Computed values

Formula & Space group & Case & Functional & Cell volume per atom [Å^3/atom] & observed \\
\hline
CsLi3Bi2 & P63/mmc & - & BEEF-vdW & 32.1 & - \\
UNpSe5 & Pmmn & - & DFT-r2SCAN & 23.5 & - \\
pyrite-type MgTe2 & - & - & DFT-PBE & 30.0 & volume = 28.89 Å³/atom (diffraction) \\
MgRuSe2 & P-3m1 & - & r2SCAN+rVV10 & 18.2 & - \\
AlSb & - & - & DFT-PBEsol & 29.3 & volume = 28.86 Å³/atom (diffraction) \\
Ti2Ir & I4/mmm & - & DFT-PBE & 15.4 & - \\
BeAl2C2 & P-3m1 & - & DFT-PBEsol & 9.8 & - \\
Cd2SnSe4 & P-42m & - & r2SCAN+rVV10 & 28.7 & - \\
GaAlO3 & R32 & - & SevenNet-l3i5 (machine-learned potential) & 9.4 & - \\
galena (PbS) & Fm-3m & at 4.5 GPa & DFT-r2SCAN & 24.9 & PbS (Fm-3m) at ambient pressure: volume = 26.15 Å³/atom (diffraction) \\
BeHSCl & Cc & - & DFT-r2SCAN & 17.0 & - \\
NaBa2Lu5O10 & P21/c & - & DFT-HSE06 & 14.7 & - \\